the MnFeGa(21-30) surface (space group #194) was studied in r2SCAN meta-GGA, where its work function φ equals 4.48 eV.

Within r2SCAN meta-GGA, CoGe13Si17P (space group Pm) is found to have a 3d-projected electron count per Co site in the occupied bands of 8.0, a mean energy of the filled cobalt 3d states measured from the Fermi level of -1.83 eV, a 4s-projected electron count per Ge site in the occupied bands of 1.3, a mean energy of the filled germanium 4s states measured from the Fermi level of -9.34 eV, a 4p-projected electron count per Ge site in the occupied bands of 2.8 and a mean energy of the filled germanium 4p states measured from the Fermi level of -3.73 eV.

The 119Sn Mössbauer spectrum of Ag3SnBr2F6 (space group C2/m) was studied in r2SCAN meta-GGA, where its isomeric shift of Sn referred to CaSnO3 or SnO2 equals -0.20 mm/s, its Sn quadrupole splitting equals -0.37 mm/s, its EFG V_zz (Sn) equals 4.16 ×10²¹ V/m² and its quadrupole asymmetry parameter for tin equals 0.61.

Within r2SCAN+rVV10, P21/m HfSe3(001) on Pnma GdAlO3(001) is found to have an ideal work of separation (W_sep) of 0.48 J/m2, a minimum interfacial distance of 3.25 Å and an interfacial dipole energy of -0.56 eV.

SrSnTeO6 (space group P312) was studied in r2SCAN meta-GGA, where its shortest Te–O bond length equals 1.94 Å, its shortest Sn–O bond length equals 2.07 Å and its shortest Sr–O bond length equals 2.55 Å.

Measurements on C7H6CuIN4 (C2) find a volume of 12.37 Å³/atom (200 K, diffraction). Within r2SCAN+rVV10, C7H6CuIN4 (space group #5) is found to have a mean atomic volume of 11.9 A^3/atom.

Experimentally, BaMgF4 (Cmc21) has a bulk modulus of 60.65 GPa (orthorhombic, 293 K, adiabatic, Hill average of measured single-crystal constants, ultrasonic pulse). BaMgF4 (space group #36) was studied in rev-vdW-DF2, where its bulk modulus B_0 equals 59 GPa.

Within r2SCAN meta-GGA, Ti3GeC (space group #63) is found to have a 3d-projected electron count per Ti site in the occupied bands of 2.9, a mean energy of the filled titanium 3d states measured from the Fermi level of -2.01 eV, a 4s-projected electron count per Ge site in the occupied bands of 1.4, a mean energy of the filled germanium 4s states measured from the Fermi level of -9.13 eV, a 4p-projected electron count per Ge site in the occupied bands of 3.2 and a mean energy of the filled germanium 4p states measured from the Fermi level of -3.04 eV.